Measured properties

GaN (wurtzite, P63mc, Z = 2, 298 K) by measurement -> unit cell volume 45.67 Å³, or 11.42 Å³ per atom
Ca2H2S2O7 (Pbcn, Z = 4, diffraction) by measurement -> unit cell volume 678.4 Å³, or 13.05 Å³ per atom
C10H8Br2N2Pb (C2/c, Z = 4, 293 K, diffraction) by measurement -> unit cell volume 1279 Å³, or 13.90 Å³ per atom
Co21In2B6 (Cr23C6 type (tau), Fm-3m, 116 atoms per cell) by measurement -> unit cell volume 1184 Å³, or 10.21 Å³ per atom
FeCuPO5 (Pnma, 32 atoms per cell, diffraction) by measurement -> unit cell volume 344.7 Å³, or 10.77 Å³ per atom
Au2Mn (C11b, I4/mmm, 6 atoms per cell) by measurement -> unit cell volume 98.68 Å³, or 16.45 Å³ per atom
Zr7Ni10 (Aea2, Z = 4, diffraction) by measurement -> unit cell volume 1045 Å³, or 15.36 Å³ per atom
NiS (α, NiAs type, P63/mmc, Z = 2, 298 K) by measurement -> unit cell volume 54.83 Å³, or 13.71 Å³ per atom
Cs6InAs3 (P21/m, Z = 2, diffraction) by measurement -> unit cell volume 796.7 Å³, or 39.83 Å³ per atom
PrCuO2 (R-3m, hexagonal axes, 12 atoms per cell, diffraction) by measurement -> unit cell volume 208.1 Å³, or 17.34 Å³ per atom
CrSb (NiAs type, P63/mmc, Z = 2) by measurement -> unit cell volume 80.35 Å³, or 20.09 Å³ per atom
BiTe (tsumoite, P-3m1, Z = 6) by measurement -> unit cell volume 407.3 Å³, or 33.94 Å³ per atom
Ga4HCl6 (Pmn21, Z = 4, 150 K, diffraction) by measurement -> unit cell volume 1064 Å³, or 24.18 Å³ per atom
CaGa2 (C32, P6/mmm, Z = 1) by measurement -> unit cell volume 69.82 Å³, or 23.27 Å³ per atom
Y2Si2O7 (P-1, Z = 4, diffraction) by measurement -> unit cell volume 523.2 Å³, or 11.89 Å³ per atom
TmSbPd (F-43m, 12 atoms per cell, single crystal, 295 K, powder X-ray diffraction) by measurement -> unit cell volume 271.2 Å³, or 22.60 Å³ per atom
Sr6Li23 (Fm-3m, Z = 4, diffraction) by measurement -> unit cell volume 3409 Å³, or 29.39 Å³ per atom
AsH14C5NO4 (P21, 50 atoms per cell, 293 K, diffraction) by measurement -> unit cell volume 450.1 Å³, or 9.00 Å³ per atom
BaCdSbF (P4/nmm, 8 atoms per cell, 200 K, diffraction) by measurement -> unit cell volume 204.2 Å³, or 25.53 Å³ per atom
DyAs (NaCl structure, Fm-3m, Z = 4) by measurement -> unit cell volume 194 Å³, or 24.26 Å³ per atom
VC (NaCl type, Fm-3m, Z = 4) by measurement -> unit cell volume 72.93 Å³, or 9.12 Å³ per atom
SrVHO2 (P4/mmm, 5 atoms per cell) by measurement -> unit cell volume 56.45 Å³, or 11.29 Å³ per atom
Ni3Sn (Mg3Cd type (D0_19), low-temperature form, P63/mmc, 8 atoms per cell) by measurement -> unit cell volume 102.6 Å³, or 12.83 Å³ per atom
NiFe2O4 (Fd-3m, 56 atoms per cell) by measurement -> unit cell volume 579.5 Å³, or 10.35 Å³ per atom